Calculated properties

| compound | symmetry | case | functional | result | measured |
|---|---|---|---|---|---|
| orthorhombic Ca₃ErGa₂ | Pmc2₁ | - | r2SCAN, quasi-harmonic to first order, at constant pressure, with the electrons' part, if any | heat capacity at constant pressure at 300 K (r2SCAN) 149.4 J/(mol K) | - |
| rhombohedral ordered Sc₀.₅In₀.₅N | R3̄m | - | PET-OMAD-S (machine-learned potential) | entropy (298.15 K) 40.12 J/(mol K) | - |
| cubic TcRuAl₂ | Fm3̄m | - | PET-OMAD, quasi-harmonic to first order, at constant pressure (on a structure that the potential relaxed and DFT didn't) | molar heat capacity Cp at 300 K using a machine-learning force field 91.2 J/(mol K) | - |
| cubic TiCuIrAl | F4̄3m | - | PBEsol | lowest optical-branch frequency at the BZ center (negative for an imaginary mode) 110.2 cm⁻¹; average linear thermal expansion coefficient at 300 K 10.12 ppm/°C; Grüneisen constant γ at 300 K 2.094; isobaric heat capacity at 300 K 95.60 J/(mol K); entropy (298.15 K) 129.00 J/(mol K) | - |
| hexagonal Ti₃Mo₂Si₃B | P6₃/mcm | - | PBEsol, quasi-harmonic to first order, at constant pressure, with the electrons' part, if any | molar heat capacity Cp at 300 K using the PBEsol functional 192.6 J/(mol K) | - |
| half-Heusler TiPtGe | - | - | PBEsol | lowest optical-branch frequency at the BZ center (negative for an imaginary mode) 198.3 cm⁻¹; average linear thermal expansion coefficient at 300 K 6.968 ppm/°C; Grüneisen constant γ at 300 K 1.586; isobaric heat capacity at 300 K 69.93 J/(mol K); entropy (298.15 K) 91.05 J/(mol K) | - |
| orthorhombic Ba₃TaCuAs₄ | P2₁2₁2₁ | temperature: 300 | self-consistent phonons (a learned potential corrected by PBEsol, on DFT's structure as the potential relaxed it when warm) | phonon entropy Sph (300 K, SCPH, PBEsol-corrected machine-learning force field) 380.7 J/(mol K); SCPH phonon stabilisation temperature with an interatomic potential corrected to PBEsol 0.0 K; σ^A (300 K, no ZPM, SCPH, PBEsol-corrected MLIP) 0.26 | - |
| cubic Ba₂AlSbO₆ | Fm3̄m | - | PBEsol, harmonic | ratio of upper to lower edge frequency of the lowest phonon band gap (PBEsol, 1 if no gap) 1.05; PBEsol zero-point energy 59.1 meV atom⁻¹; phonon entropy at 298 K calculated with the PBEsol functional 208 J/(mol K); ω_tilt of the octahedra (PBEsol, negative if imaginary) 170 cm⁻¹ | - |
| tetragonal GaBP₂ | P4̄m2 | - | PET-OMAD-S (machine-learned potential) | lowest optical-branch frequency at the BZ center (negative for an imaginary mode) 157.9 cm⁻¹; average linear thermal expansion coefficient at 300 K 4.642 ppm/°C; CTE perpendicular to c at 300 K 2.960 ppm/°C; c-axis coefficient of thermal expansion (CTE) at 300 K 8.007 ppm/°C; Grüneisen constant γ at 300 K 0.772; isobaric heat capacity at 300 K 77.00 J/(mol K) | - |
| B2 thorium monotelluride (ThTe) | - | - | r2SCAN, harmonic, at constant volume | harmonic heat capacity CV at 298 K (r2SCAN) 49.0 J/(mol K) | - |
| LiBF4 | Imma | - | a learned potential, harmonic, on a structure that the potential relaxed and DFT didn't | upper edge divided by lower edge of the lowest-frequency gap in the phonon spectrum computed with a machine-learning force field (1 without a gap) 1.19; vibrational zero-point energy calculated with a machine learning force field 85.0 meV atom⁻¹; harmonic lattice entropy at 298 K from ML force field phonons 111.6 J/(mol K) | - |
| cubic LaNiO₃ | Pm3̄m | double counting: following, kelvin: 600 | PBEsol+DMFT at 600 K | relative DMFT spectral weight of the magnetic ions at the poorer gap edge (taken as 0 for no gap or a gap set by a wide band) 0.0 %; electronic heat capacity coefficient by DMFT 7.5 mJ/(mol K²) | LaNiO3 (R-3c): Sommerfeld coefficient 11.7 mJ/(mol K²) (on a single crystal) |
| Li3TbBi2 | P-3m1 | - | PBEsol, quasi-harmonic to first order, at constant pressure, with the electrons' part, if any | molar heat capacity Cp at 300 K using the PBEsol functional 141.6 J/(mol K) | - |
| rhombohedral Li₃Pd₂ | R3̄m | - | r2SCAN, harmonic | ratio of upper to lower edge energy of the lowest-energy phonon gap with the r2SCAN meta-GGA (taken as 1 if gapless) 1; DFT-r2SCAN zero point energy 43.8 meV atom⁻¹; harmonic vibrational entropy at 298 K from r2SCAN 136.5 J/(mol K) | - |
| SnSi5 | I-4m2 | - | PBEsol | lowest optical-branch frequency at the BZ center (negative for an imaginary mode) 80.20 cm⁻¹; average linear thermal expansion coefficient at 300 K 2.938 ppm/°C; Grüneisen constant γ at 300 K 0.457; isobaric heat capacity at 300 K 125.58 J/(mol K); entropy (298.15 K) 141.66 J/(mol K) | - |
| tetragonal SrInGaTe₄ | I4̄ | element: Sr | PET-MAD, harmonic (on a structure that the potential relaxed and DFT didn't) | upper edge divided by lower edge of the lowest-frequency gap in the phonon spectrum computed with a machine-learning force field (1 without a gap) 1.07; vibrational zero-point energy calculated with a machine learning force field 19.5 meV atom⁻¹; harmonic lattice entropy at 298 K from ML force field phonons 325.5 J/(mol K); constant-volume heat capacity CV at 298 K (MLIP, harmonic approximation) 170.1 J/(mol K); centroid of the Sr partial VDOS from a machine-learned force field (MLFF) 81 cm⁻¹; single-axis rms vibrational amplitude of strontium at 298 K with a machine learning interatomic potential 0.147 angstrom | - |
| tetragonal TaMo₃ | P4/mmm | - | PET-OMAD-S (machine-learned potential) | entropy (298.15 K) 121.32 J/(mol K) | - |
| tetragonal LiCoGe | P4/nmm | - | PET-OMat, harmonic, at constant volume, on a structure that the potential relaxed and DFT didn't | constant-volume heat capacity CV at 298 K (MLIP, harmonic approximation) 67.2 J/(mol K) | - |
| orthorhombic RbLa₂CuTeS₃ | Cmcm | element: Rb | PBEsol, harmonic | ratio of upper to lower edge frequency of the lowest phonon band gap (PBEsol, 1 if no gap) 1.06; PBEsol zero-point energy 26.3 meV atom⁻¹; phonon entropy at 298 K calculated with the PBEsol functional 316.8 J/(mol K); normalized first moment of the Rb partial phonon DOS (PBEsol) 61 cm⁻¹; average force constant of the Rb atoms from DFT-PBEsol 19 N/m; PBEsol rms displacement of Rb along one axis at 0 K 0.0583 angstrom | - |
| cubic barium chloride (BaCl2) | Fm3̄m | - | PET-MAD, harmonic (on a structure that the potential relaxed and DFT didn't) | upper edge divided by lower edge of the lowest-frequency gap in the phonon spectrum computed with a machine-learning force field (1 without a gap) 1; vibrational zero-point energy calculated with a machine learning force field 22.5 meV atom⁻¹; harmonic lattice entropy at 298 K from ML force field phonons 123.0 J/(mol K); constant-volume heat capacity CV at 298 K (MLIP, harmonic approximation) 72.6 J/(mol K) | BaCl2 (Pnma): standard entropy 126 J/(mol K) (298.15 K), heat capacity 75.14 J/(mol K) |
| stannite-type Cu₂HgSnSe₄ | - | element: Cu | r2SCAN, harmonic | ratio of upper to lower edge energy of the lowest-energy phonon gap with the r2SCAN meta-GGA (taken as 1 if gapless) 1.14; DFT-r2SCAN zero point energy 23.7 meV atom⁻¹; harmonic vibrational entropy at 298 K from r2SCAN 335.2 J/(mol K); r2SCAN Cu-projected mean phonon frequency ⟨ω⟩ 114 cm⁻¹; Cu-sublattice mean force constant at the r2SCAN level 58 N/m; square root of the one-axis MSD of copper atoms at 0 K calculated with the r²SCAN functional 0.0553 angstrom | - |
| CeRuC2 | Cmcm | - | PBEsol, quasi-harmonic to first order, at constant pressure | molar heat capacity Cp at 300 K using the PBEsol functional 79.6 J/(mol K) | - |
| AlB2-type hafnium diboride (HfB2) | P6/mmm | at 2.5 GPa | PBEsol | lowest optical-branch frequency at the BZ center (negative for an imaginary mode) 456.1 cm⁻¹; average linear thermal expansion coefficient at 300 K 4.506 ppm/°C; CTE perpendicular to c at 300 K 3.757 ppm/°C; c-axis coefficient of thermal expansion (CTE) at 300 K 6.004 ppm/°C; Grüneisen constant γ at 300 K 1.353; isobaric heat capacity at 300 K 47.97 J/(mol K) | HfB2 (P6/mmm) at ambient pressure: linear thermal expansion coefficient 5.2 10⁻⁶/K (in the basal plane, 300 K, high-temperature X-ray powder diffraction), linear thermal expansion coefficient 6.81 10⁻⁶/K (along c, 300 to 1000 K, X-ray diffraction), heat capacity 11.89 cal/(mol K) (293 K); HfB2 (hexagonal, P6/mmm) at ambient pressure: linear thermal expansion coefficient 6.3 10⁻⁶/K |
| DyCu4In | F-43m | - | PBEsol, quasi-harmonic to first order, at constant pressure, with the electrons' part, if any | molar heat capacity Cp at 300 K using the PBEsol functional 147.6 J/(mol K) | - |
| NaCl-type holmium bismuthide (HoBi) | - | - | PBEsol, quasi-harmonic to first order, at constant pressure, with the electrons' part, if any | molar heat capacity Cp at 300 K using the PBEsol functional 50.0 J/(mol K) | - |
| LuAu2 | I4/mmm | - | PBEsol | entropy (298.15 K) 139.83 J/(mol K) | - |
| rhombohedral LiFe₃NiP₁₂ | R3̄ | - | PBEsol, quasi-harmonic to first order, at constant pressure, with the electrons' part, if any | molar heat capacity Cp at 300 K using the PBEsol functional 362 J/(mol K) | - |
| rhombohedral Hf₂VB₆ | R3̄m | - | PET-OMAD-S (machine-learned potential) | average linear thermal expansion coefficient at 300 K 6.741 ppm/°C; Grüneisen constant γ at 300 K 1.631; isobaric heat capacity at 300 K 146.79 J/(mol K); entropy (298.15 K) 122.13 J/(mol K) | - |
| YCu2Zn3 | P6/mmm | element: Y | a learned potential, harmonic, on a structure that the potential relaxed and DFT didn't | upper edge divided by lower edge of the lowest-frequency gap in the phonon spectrum computed with a machine-learning force field (1 without a gap) 1; vibrational zero-point energy calculated with a machine learning force field 26.7 meV atom⁻¹; harmonic lattice entropy at 298 K from ML force field phonons 218.4 J/(mol K); centroid of the Y partial VDOS from a machine-learned force field (MLFF) 126 cm⁻¹; single-axis rms vibrational amplitude of yttrium at 298 K with a machine learning interatomic potential 0.086 angstrom | - |
| CdZnO2 | P-4m2 | - | PBEsol | lowest optical-branch frequency at the BZ center (negative for an imaginary mode) 48.98 cm⁻¹; average linear thermal expansion coefficient at 300 K 1.839 ppm/°C; Grüneisen constant γ at 300 K 0.273; isobaric heat capacity at 300 K 83.20 J/(mol K); entropy (298.15 K) 105.16 J/(mol K) | - |
| rock salt yttrium arsenide (YAs) | Fm3̄m | - | PBEsol | average linear thermal expansion coefficient at 300 K 10.14 ppm/°C; Grüneisen constant γ at 300 K 1.514; isobaric heat capacity at 300 K 48.34 J/(mol K); entropy (298.15 K) 67.38 J/(mol K) | - |
| cubic cesium hexachloroselenate (Cs2SeCl6) | Fm3̄m | - | self-consistent phonons (a learned potential corrected by PBEsol, on DFT's structure as the potential relaxed it when warm) | SCPH phonon stabilisation temperature with an interatomic potential corrected to PBEsol 0.0 K; static ω_min of the cell-doubling modes (SCPH, 300 K, PBEsol-corrected potential) 24 cm⁻¹; lowest optical phonon frequency at Γ in the static limit at 300 K from SCPH with a PBEsol-corrected interatomic potential 44 cm⁻¹; SCPH static-limit frequency of the lowest superlattice phonon at 300 K with a potential corrected to the PBEsol level 20 cm⁻¹; phonon entropy Sph (300 K, SCPH, PBEsol-corrected machine-learning force field) 394.2 J/(mol K); phonon free energy Fph (300 K, SCPH, PBEsol-corrected machine-learning force field) -55.5 meV atom⁻¹ | - |